Simulation summary

According to DFT-PBE, cubic Sn₄Sb₃As in Pm3̄m has a ΔHf of 0.0 eV/atom.
According to DFT-PBE, AuCu3-type YSn₃ in Pm3̄m has a ΔHf of -0.4 eV/atom. In the lab, it shows a formation enthalpy of -209.2 kJ/mol (calorimetry).
At the r2SCAN+rVV10 level, triclinic Li₃Pd₂Br₇ in P1̄ (without spin polarization) shows a ΔHf of -1.0 eV/atom.
At the DFT-PBEsol level, monoclinic ZnCdSe₂ in Cm shows a ΔHf of -0.6 eV/atom.
According to DFT (r2SCAN), Nb5Au7 in P3m1 has a ΔHf of -0.1 eV/atom.
According to PET-OMAD-S (machine-learned potential), cubic W₇Ta in Pm3̄ has a ΔHf of 0.1 eV/atom.
According to DFT-PBE, TbB2 in P6/mmm has a ΔHf of -0.5 eV/atom.
According to DFT (r2SCAN), DyNi4P2 in P42/mnm has a ΔHf of -0.9 eV/atom.
According to DFT-PBEsol, TaW3 in P4/mmm has a ΔHf of -0.1 eV/atom.
At the r2SCAN+rVV10 level, rhombohedral ZnMn₄S₅ in R3m shows a ΔHf of -1.1 eV/atom.
According to DFT (r2SCAN), cubic KRhIn₃ in Pm3̄m has a ΔHf of -0.3 eV/atom.
At the r2SCAN+rVV10 level, orthorhombic YScS₃ in Pnma shows a ΔHf of -2.3 eV/atom.
At the SCAN level, HfZrTiN3 in I4mm (remark: doubtful: it includes the strain energy of another functional's geometry) shows a ΔHf of -2.0 eV/atom.
According to r2SCAN+rVV10, orthorhombic HgZnS₂ in Pmc2₁ has a ΔHf of -0.6 eV/atom.
At the DFT-PBEsol level, orthorhombic NbW₃Si₄ in Pmm2 shows a ΔHf of -0.2 eV/atom.
According to r2SCAN+rVV10, tetragonal Na₂SrGeSe₄ in I4̄2m has a ΔHf of -1.2 eV/atom.
At the DFT (r2SCAN) level, WTeO6 in P4mm (remark: doubtful: it includes the strain energy of another functional's geometry) shows a ΔHf of -1.6 eV/atom.
According to SCAN, tetragonal WVC₂ in P4̄m2 has a ΔHf of 0.3 eV/atom.
At the DFT (r2SCAN) level, cubic Lu₂FeNi₃Al₂ in Pn3̄m shows a ΔHf of -0.4 eV/atom.
According to r2SCAN+rVV10, hexagonal BaHgSn in P6₃/mmc has a ΔHf of -0.7 eV/atom.
According to r2SCAN+U, tetragonal CePO₄ (cerium phosphate) in I4₁/a has a ΔHf of -3.3 eV/atom. When CePO4 (P21/c) is measured, the formation enthalpy is -1964 kJ/mol, or -3.392 eV/atom (powder, 298 K, oxide melt solution calorimetry).
At the PET-OMAD-S (machine-learned potential) level, Zr3TiC4 in Pm-3m shows a ΔHf of -0.9 eV/atom.
According to DFT (r2SCAN), orthorhombic LiCuPt₆O₈ in Pmm2 (without spin polarization) has a ΔHf of -0.7 eV/atom.
According to DFT-PBE, cubic NiMo in Pm3̄m has a ΔHf of 0.3 eV/atom.
At the DFT (r2SCAN) level, Pt7Cu in Fm-3m shows a ΔHf of -0.1 eV/atom.
At the r2SCAN+rVV10 level, tetragonal Pb₂FeMoO₆ in I4mm shows a ΔHf of -1.7 eV/atom.
According to PBE+D3, cubic Ca₃MgO₄ in Pm3̄m has a ΔHf of -2.9 eV/atom.
According to DFT (r2SCAN), TiV2Mo3B4 in Amm2 has a ΔHf of -0.7 eV/atom.
According to DFT (r2SCAN), Na2CaMgF6 in P21/c has a ΔHf of -3.6 eV/atom.
At the r2SCAN+U level, cubic FeRe₃O₁₂ in I4₁32 shows a ΔHf of -1.8 eV/atom.
At the DFT (r2SCAN) level, NbTaMo2 in Fm-3m shows a ΔHf of -0.2 eV/atom.
According to DFT (r2SCAN), trigonal LiBe₂P₂ in P3̄m1 has a ΔHf of -0.4 eV/atom.